{"formula": "Gd3GaO6 (110)/B2O3 (01-11) junction", "xc": "r2SCAN+rVV10", "separation work [J/m2]": 1.38, "shortest interatomic distance across the interface [Å]": 1.46, "interface dipole Δ [eV]": -2.27}
{"formula": "HfO2", "sg": "Pca21", "case": "Ti on Hf's site next to a vacancy of Hf", "xc": "PBE0", "remark": "the host may rearrange around Ti_Hf–v_Hf(-1); Ti_Hf–v_Hf can rearrange into a lower defect; the host may rearrange around v_Hf(-1); v_Hf can rearrange into a lower defect", "complex binding energy for Ti_Hf (q = 0) + v_Hf (q = -1) ⇌ (Ti_Hf-v_Hf) (q = -1) (isolated defects minus complex) [eV]": 0.47}
{"formula": "Co2Ta3V", "sg": "Fmm2", "xc": "r2SCAN", "distance from Co to its farthest first-shell neighbor [Å]": 2.574}
{"formula": "Er2Ge5Ru3", "sg": "Ibam", "xc": "r2SCAN", "mean imaginary dielectric constant ε₂ due to interband transitions at wavelengths of 800 to 2500 nm": 24}
{"formula": "Ho3O3Sb", "sg": "C2/m", "xc": "r2SCAN", "G-modulus [GPa]": 50.9, "E [GPa]": 133, "Poisson's ratio": 0.30, "density ρ [g/cm^3]": 8.72, "hydrostatic bulk modulus [GPa]": 111, "elastic anisotropy index Aᵁ": 0.13}
{"formula": "FeB-type PtY", "sg": "Pnma", "xc": "BEEF-vdW", "ΔHf [eV/atom]": -1.27, "experiment": "formation enthalpy -208 kJ/mol (powder, direct synthesis calorimetry at 1473 K)"}
{"formula": "aluminium oxyfluoride", "sg": "Pnma", "xc": "r2SCAN", "calculated electronic band gap [eV]": 6.33}
{"formula": "ordered Hg0.5Cd0.5S", "sg": "Pmn2_1", "case": "substitutional Li on the Cd site", "xc": "r2SCAN+rVV10 with HSE06 band edges", "ε(+1/−1) − Ev [eV]": 0.26, "Ec − ε(+1/−1) [eV]": 0.98}